Simulation summary

crystal & symmetry & system & functional & remark & result & experiment \\
\hline
NiCu$_5$In$_2$ & P4/mmm & - & r2SCAN & - & average QTAIM atomic volume of Ni 13.0 Å³; average QTAIM atomic volume of Cu 12.8 Å³; average QTAIM atomic volume of In 15.7 Å³ & - \\
Cs$_2$KP & P6$_3$/mmc & - & r²SCAN with spin–orbit coupling & - & SOC-induced valence-band spin splitting 0.00 meV; linear-in-k valence-band spin-splitting parameter 0.00 eV Å; spin splitting Δ$_{CB}$ 0.00 meV; spin-splitting parameter α of the conduction band 0.00 eV Å & - \\
Nb$_3$V$_8$Al & P3m1 & neutral point defect Al$_\text{Nb}$ (next to 1 Al, 3 Nb and 12 V), 36-atom simulation cell, with respect to the elemental phases & r²SCAN+SOC & doubtful: it includes the strain energy of another functional's geometry & E$_f$ 0.36 eV & - \\
Cu$_2$Al$_2$Se$_3$S & C2 & point defect Ni$_\text{i}$ & r²SCAN, against HSE06's band edges & - & E$_C$ − E$_D$ 1.68 eV; deepest defect level measured from the nearest band edge 0.78 eV & - \\
SrBi2SnS6 & R3 & - & r²SCAN+rVV10 & - & shear modulus G 12.4 GPa; Young's modulus E 34.7 GPa; transverse contraction ratio 0.40; crystallographic density D$_x$ 5.13 g/cm³; bulk modulus of elasticity 58.3 GPa; universal anisotropy index A^U 3.3 & - \\
Sc$_3$Zn$_3$O & Fd-3m & - & r2SCAN & - & formation energy from the elements -1.24 eV atom⁻¹ & - \\
KGaOS & Cmcm & (010) surface & r²SCAN+rVV10 & - & VBM depth below vacuum 6.18 eV & - \\
CaAu$_6$Zn$_3$ & P1 & - & r2SCAN & - & bare Drude plasma energy 4.63 eV; lowest of the three principal unscreened plasma energies 4.48 eV; plasmonic figure of merit −ε′/ε″ at 633 nm 1.5; solar absorptance of an opaque sample 25 %; visible light transmittance of a 10 nm film 39 %; spectral width of the hyperbolic regime 0.00 eV & - \\
monolayer InSe on Cu(110) & - & - & r²SCAN+rVV10 with HSE06 band edges & this method failed a lab check: a barrier's change between two contacts, against spectra & E$_c$ − E$_F$ at the interface 0.143 eV; E$_F$ − E$_v$ at the interface 2.269 eV & - \\
Cu$_2$MgIn$_2$S$_5$ & Cm & - & r2SCAN & signs depend on the cell's orientation & piezoelectric charge coefficient d11 -2.3 pC/N; piezoelectric charge coefficient d12 0.6 pC/N; piezoelectric charge coefficient d13 1.5 pC/N; piezoelectric charge coefficient d15 6.5 pC/N; piezoelectric charge coefficient d24 -10.0 pC/N; piezoelectric charge coefficient d26 -0.1 pC/N & - \\
C$_{28}$H$_{10}$F$_{10}$ & P-1 & - & r²SCAN+rVV10 shifted to the HSE06 gap & - & n(589 nm) at 27° from the b axis 1.47; refractive index for 589 nm light polarised at an angle of 30° to the a-axis 1.87; 589 nm refractive index for polarization 14° off the c-axis 2.47 & - \\
La$_4$B$_2$CI$_5$ & C2/m & - & r²SCAN+rVV10 & - & bulk modulus 28 GPa & - \\
RuSe$_2$ & P6$_3$/mmc & - & rev-vdW-DF2 & - & mean atomic volume 20.2 Å³ per atom & RuSe2 (Pa-3): volume = 17.42 Å³/atom (diffraction) \\
Ba$_3$As$_2$S$_8$ & P2$_1$/c & - & r²SCAN+rVV10 shifted to the HSE06 gap & - & refractive index in the long-wavelength limit 2.29; ε$_{inf}$ 5.24; index of refraction at 589 nm 2.41; long-wavelength Δn 0.060; birefringence value (Δn) at λ = 589 nm 0.081; absorption threshold for vertical transitions at α = 1 μm⁻¹ 3.00 eV & - \\
VAs & Cmcm & - & r2SCAN & - & magnetic moment per atom 0.00 μB per atom & - \\
NbAgZn$_6$ & P4/mmm & - & r2SCAN & - & average interband ε₂ between 800 and 2500 nm 24 & - \\
YPt$_2$Ge$_3$ & C2/m & - & r2SCAN & - & electron occupation of the 4p subshell per germanium atom 2.7; E$_F$-referenced center of mass of the occupied Ge 4p partial DOS -3.89 eV & - \\
CsTlPuCl$_6$ & Cc & - & r²SCAN+U & - & computed direct band gap 1.68 eV; computed band-gap energy (incl. SOC) 1.53 eV & - \\
TiCoRuSi & F-43m & - & r2SCAN & - & reflectance dip wavelength 600 nm; R at the reflectance dip 43 % & - \\
CrSbTe$_4$ & C2/m & - & r²SCAN+rVV10 & - & principal EFG component V$_{zz}$ at the Cr site 1.57 ×10²¹ V/m²; asymmetry parameter η of the Cr EFG tensor 0.08; Cr quadrupolar coupling constant C$_Q$ (absolute value) 5.70 MHz; highest-frequency Cr NQR line 2.85 MHz; principal EFG component V$_{zz}$ at the Sb site 4.52 ×10²¹ V/m²; asymmetry parameter η of the Sb EFG tensor 0.03 & - \\
BaCa$_2$Mg$_2$Ga$_2$ & R-3m & - & r2SCAN & - & mean atoms-in-molecules (AIM) charge on Ba 1.19 e; mean atoms-in-molecules (AIM) charge on Ca 1.24 e; mean atoms-in-molecules (AIM) charge on Mg 1.07 e; mean atoms-in-molecules (AIM) charge on Ga -2.91 e & - \\
CaRh$_5$P$_2$ & Immm & - & r2SCAN & metallic, and in good metals electrons carry most of the heat & Pugh ratio (K/G) 2.86; longitudinal acoustic velocity 5.61 km s⁻¹; transverse sound velocity 2.74 km s⁻¹; v$_m$ 3.08 km s⁻¹; Debye temperature 369 K; minimum phonon thermal conductivity 1.0 W/mK & - \\
Pd$_8$AgBi$_2$ & Immm & - & r2SCAN & - & average interband ε₂ between 800 and 2500 nm 41 & - \\
CaAgCu4 & F-43m & - & HSE06 & - & computed E$_{gap}$ 0.00 eV & - \\